Q: What does r2SCAN+U+rVV10 give for NH$_{4}$WCl$_{6}$ (C2/c, no. 15)?
A: The theoretical electronic band gap is 1.37 eV.

Task: estimate the r2SCAN result for La$_{3}$Pt$_{4}$ (R$\bar{3}$, no. 148) (remark: without LO-TO splitting).
Answer: highest phonon wavenumber at q = 0 (without LO–TO splitting) 144 1/cm

Q: What does LAK give for CsRb2Al3Si14 (R-3)?
A: The mean atomic volume is 22.4 Å³ per atom.

Task: estimate the r2SCAN+rVV10 result for CsCuPuTe$_{3}$ (Cmcm, no. 63).
Answer: maximum sphere-projected spin moment 4.55 μ_B

Task: estimate the r2SCAN result for Ag$_{5}$AuIn$_{2}$ (Pbam, no. 55).
Answer: L* value 92, a* coordinate in CIELAB color space 0.00, CIELAB b* 5 and colour coordinate C* (CIELAB) 5

Task: estimate the r2SCAN result for sinoite (disilicon dinitride oxide).
Answer: Fröhlich binding energy for holes 326 meV and Fröhlich binding energy for electrons 127 meV

Task: estimate the r2SCAN result for Y$_{3}$Pd$_{3}$Cu$_{2}$ (Cmcm, no. 63).
Answer: real relative permittivity (n² − k²) at 633 nm -4.1 and imaginary part of the dielectric function at 633 nm 14

Task: estimate the r2SCAN result for the (10$\bar{1}$1) face of scandium monotelluride (ScTe) (P6$_{3}$/mmc, no. 194).
Answer: γ$_{surf}$ 0.65 J m⁻²

Task: estimate the PBEsol result for CoPd (Pmma, no. 51) (biaxially strained by -3% in the (001) plane).
Answer: density of electronic states g(E) within roughly 0.2 eV on either side of the Fermi level 1.000 states/eV per atom, average band velocity magnitude at E$_{F}$ 2.898 10⁵ m/s, spin polarisation near the Fermi level -73.02 %, largest local magnetic moment (spin contribution) 1.871 μ_B, magneto-crystalline anisotropy energy per atom (positive values indicate an easy axis) 0.023 meV per atom and uniaxial magnetocrystalline anisotropy constant K$_{u}$ (positive for easy axis) 0.301 MJ/m³
In the lab, unstrained CoPd (phase not stated) shows an ordered moment of 1.97 μB (for Co, neutron diffraction).

Task: estimate the GW (G₀W₀@HSE06) result for magnesium telluride (MgTe) (Fm$\bar{3}$m, no. 225).
Answer: theoretical electronic band gap 1.50 eV
Experimentally, MgTe (phase not stated) has a band gap of 3.6 eV.

Task: estimate the r2SCAN+U result for iron antimonate (FeSbO$_{4}$) (Cmmm, no. 65) (calculated at 300 K).
Answer: cubic anharmonic force as a percentage of the harmonic force at classical thermal displacements 13, four-phonon scattering as a percentage of all scattering of heat-carrying phonons 4 and wave-like tunneling share of κ$_{L}$ in percent 1

Task: estimate the r2SCAN+rVV10 and r2SCAN result for InGa$_{2}$As$_{3}$ (Cc, no. 9) (remark: signs depend on the cell's orientation).
Answer: piezo constant e11 -0.12 C m⁻², piezo constant e12 0.12 C m⁻², piezo constant e13 0.00 C m⁻², piezo constant e15 -0.09 C m⁻², piezo constant e24 -0.08 C m⁻² and piezo constant e26 0.11 C m⁻²

Q: What does r2SCAN give for the (001) face of BaCu$_{3}$O$_{4}$ (Cmmm, no. 65) (terminated by a half-occupied layer of Ba over Cu$_{3}$O$_{4}$)?
A: The theoretical band gap at the surface is 0.58 eV.

Q: What does r2SCAN+rVV10 give for glassy Hf$_{0.4}$Zr$_{0.4}$Ba$_{0.2}$O$_{1.8}$ (remark: a learned potential made the glass; this method failed its lab check; its conductivities tend to be low)?
A: The AF thermal conductivity at 600 K is 0.824 W m-1 K-1.

Q: What does r2SCAN give for HfTiZn$_{2}$ (Fm$\bar{3}$m, no. 225)?
A: The plasma energy ħω_p is 1.82 eV, the v$_{F}$,rms is 3.18 ×10⁵ m/s and the resistivity–mean free path product (ρλ) is 49.7 ×10⁻¹⁶ Ω m².

Q: What does r2SCAN give for Cu$_{4}$ZnAl (P3m1, no. 156)?
A: The shear modulus of elasticity is 41 GPa and the Young's modulus is 113 GPa.

Task: estimate the r2SCAN+rVV10 result for Nb$_{2}$S (C2/m, no. 12).
Answer: magnetic moment per atom 0.00 μB per atom

Q: What does HISS give for alpha-molybdenum diboride (P6/mmm, no. 191)?
A: The density of electronic states g(E) within roughly 0.2 eV on either side of the Fermi level is 0.389 states/eV per atom and the average band velocity magnitude at E$_{F}$ is 8.041 10⁵ m/s.

Task: estimate the PBEsol result for the (110) face of La$_{2}$AsSb (P4/mmm, no. 123) (9.4 Å slab).
Answer: E$_{vac}$ − E$_{F}$ 3.76 eV

Task: estimate the MACE-MPA-0 (machine-learned potential) result for TaCoPtAl (Pmma).
Answer: Voigt–Reuss–Hill shear modulus 66.34 GPa, Young's modulus (Voigt–Reuss–Hill average) 180.5 GPa, maximum zone-centre vibrational frequency of the computational cell 332.3 1/cm, polycrystalline Poisson's ratio ν (Hill average) 0.361, polycrystalline longitudinal elastic wave velocity v$_{l}$ 4.785 km/s and transverse acoustic velocity v$_{T}$ in polycrystalline form 2.234 km/s

Task: estimate the r2SCAN result for LiMg$_{3}$(PO$_{4}$)(P$_{2}$O$_{7}$) (Pnma, no. 62).
Answer: mean atomic volume 11.0 Å³ per atom
Experimentally, LiMg3(PO4)(P2O7) (Pnma) has a volume of 11.06 Å³/atom (298 K, diffraction).

Task: estimate the r2SCAN result for the europium scandium selenide EuSc2Se4 (#62).
Answer: CBM effective mass 0.77 m₀

Task: estimate the r2SCAN result for Y$_{3}$RhSn$_{3}$ (C2/m, no. 12).
Answer: Rh–Sn nearest-neighbor distance 2.63 Å, smallest tin–tin separation d$_{min}$ 2.96 Å, Y–Sn nearest-neighbor distance 3.04 Å and Y–Rh nearest-neighbor distance 3.13 Å

Q: What does PET-OMat-S+D3(BJ) (machine-learned potential) give for a two-dimensional structure of bismuth sulfobromide (BiSBr) (P2$_{1}$/m, no. 11) (3-layer slab)?
A: The cleavage energy E$_{cl}$ is 0.24 J m⁻².

Q: What does r2SCAN+rVV10 shifted to the HSE06 gap give for TlHgIBr$_{2}$ (P2$_{1}$/m, no. 11)?
A: The photon energy hν at the 1 per micron onset of direct absorption is 3.11 eV, the theoretical absorption edge offset above E$_{g}$ is 0.19 eV, the photon energy hν at the 10 per micron onset of direct absorption is 3.47 eV, the direct optical absorption coefficient α at λ = 589 nm is 0.00 per μm and the limiting efficiency of a 0.5-micrometre-thick solar cell based on the direct absorption spectrum is 3.2 %.

Q: What does r2SCAN give for GaOF (P4$_{1}$2$_{1}$2, no. 92)?
A: The ε$_{inf}$ is 2.92, the ionic dielectric constant is 4.75, the refraction index is 1.71, the refractive index anisotropy (Δn) is 0.066, the below-bandgap Fresnel reflectance is 0.068 and the electronic polarizability α$_{e}$ is 3.11 Å³ per formula unit.

Q: What does r2SCAN give for Cs$_{2}$Sn(IO$_{3}$)$_{6}$ (R$\bar{3}$, no. 148)?
A: The one-dimensional rms displacement of Cs atoms at 298 K is 0.125 Å, the one-dimensional rms displacement of Sn atoms at 298 K is 0.093 Å, the one-dimensional rms displacement of I atoms at 298 K is 0.102 Å and the one-dimensional rms displacement of O atoms at 298 K is 0.139 Å.

Task: estimate the r2SCAN+rVV10 result for titanium monoselenide (10$\bar{1}$0) [P6$_{3}$/mmc] deposited on Sr$_{4}$As$_{2}$O(001) [I4/mmm] (remark: this method failed a lab check: work of separation).
Answer: work of separation per unit area 0.58 J m⁻²

Q: What does HSE06@PBE give for Ag$_{2}$AlGaSe$_{4}$ (I$\bar{4}$, no. 82) (biaxially strained by +0.8% in the (001) plane)?
A: The theoretical minimum direct band gap is 1.768 eV.

Task: estimate the r2SCAN result for niobium monohydride (NbH) (Cccm, no. 66).
Answer: real relative permittivity (n² − k²) at 633 nm -0.44 and imaginary part of the dielectric function at 633 nm 22

Task: estimate the r2SCAN result for zinc-blende ZnPo.
Answer: ρ$_{calc}$ 7.14 g/cm^3 and signed distance to the hull of all other phases (positive above) -291 meV per atom
Experiment gives it a density of 7.2 g/cm³ (sphalerite).

Q: What does HSE06 give for M'-fergusonite holmium tantalate (remark: without spin-orbit coupling)?
A: The smallest HSE06 direct gap between the first and second conduction bands near the band edge (up to 5 eV) is 0.14 eV.